Simulation summary

AlCuSe2 (101) surface (P4_2/m), 12.5 Å thick film by HSE12 -> computed energy gap 3.55 eV; vs measured: bulk AlCuSe2 (phase not stated): band gap = 2.65 eV (110 K, direct, A transition, phase-shift-difference spectroscopy)
SnSb4Se7 (P2_1/m) by r2SCAN+rVV10 -> computed energy gap 0.44 eV
MoSi2-type ZnTi2 by r2SCAN meta-GGA -> computed energy gap 0.00 eV
Pb27CuSn8Te36 (Pm) by r2SCAN+rVV10 -> computed energy gap 0.00 eV
antiperovskite AuCa3N by r2SCAN meta-GGA -> computed energy gap 0.00 eV
IrTlF6 (R-3m) by r2SCAN meta-GGA -> computed energy gap 0.24 eV
Ni2PdF8 (C2/m) by r2SCAN+U -> computed energy gap 1.98 eV
InAs (P42/mnm) by HSEsol -> computed energy gap 0.39 eV; vs measured: InAs (phase not stated): band gap = 0.36 eV (300 K, thermal band gap)
InPdCa2O6 (P2_1/c) by HSE06 hybrid DFT -> computed energy gap 0.00 eV
YTmO2Cl2 (P3m1) by HSE06 hybrid DFT (remark: 4f levels left out) -> computed energy gap 5.82 eV
MgSb2S4 (Pnma) by HSE06 hybrid DFT -> computed energy gap 1.93 eV
kröhnkite-type Na2Cd(SO4)2·2H2O by HSE06 hybrid DFT -> computed energy gap 6.25 eV
ferroelectric NbLiO3 by r2SCAN+rVV10 -> computed energy gap 3.99 eV; vs measured: band gap = 4.0 eV (approximate)
Zr8Si7O32As (I-4) by PBE0 -> computed energy gap 1.88 eV
AgIn0.1Ga0.9Te2 (I-42d), random substitutional alloy by HSE06 hybrid DFT -> computed energy gap 1.21 eV
CaMgTe2 (R-3m) by HSE06 hybrid DFT -> computed energy gap 2.35 eV
V3AuAg2S6 (P-62m) by HSE06 hybrid DFT -> computed energy gap 0.14 eV
Al4RhIr2Ti (11-20) surface (R-3m), 10.7 Å thick film by HSE06 hybrid DFT (remark: not the ground state) -> computed energy gap 0.00 eV
NiAs-type CuSn (P6_3/mmc), under +3% shear between [0001] and [11-20] by DFT (PBEsol) -> computed energy gap 0.00 eV
CoPaUS4 (P-1) by HSE06 hybrid DFT -> computed energy gap 0.40 eV
CuAu-ordered AlCuS2 by DSH -> computed energy gap 3.45 eV; vs measured: AlCuS2 (I-42d): band gap = 3.45 eV
Cs4Tl2O (R-3m) by HSE06 hybrid DFT -> computed energy gap 0.00 eV
CaOHBr (P6_3mc) by HSE06 hybrid DFT -> computed energy gap 5.78 eV
NbAgS3 (P-1) by HSE06 hybrid DFT -> computed energy gap 0.58 eV
ZrCu2Tl2Se4 (C2/m) by r2SCAN meta-GGA -> computed energy gap 0.25 eV
CsBi4Te6 (C2/m), on the r2SCAN+rVV10 structure by r2SCANh -> computed energy gap 0.86 eV; vs measured: band gap = 0.1 eV (powder, 295 K, infrared diffuse reflectance)
Rh3TiHf2 (101) surface (P4/mmm), 8.8 Å thick film by r2SCAN meta-GGA -> computed energy gap 0.00 eV
ScHg2CuSe4 (Cm) by HSE06 hybrid DFT -> computed energy gap 1.06 eV
RuY2O6 (Pbca) by r2SCAN meta-GGA -> computed energy gap 0.53 eV
NaLaHf2O6 (R3) by DD-r2SCANH -> computed energy gap 6.86 eV
Na3Rb2Br5 (C2/m), uniaxially strained by -1% along [001] by rSCAN -> computed energy gap 4.56 eV
Y6WO12 (R-3) by optB88-vdW -> computed energy gap 3.20 eV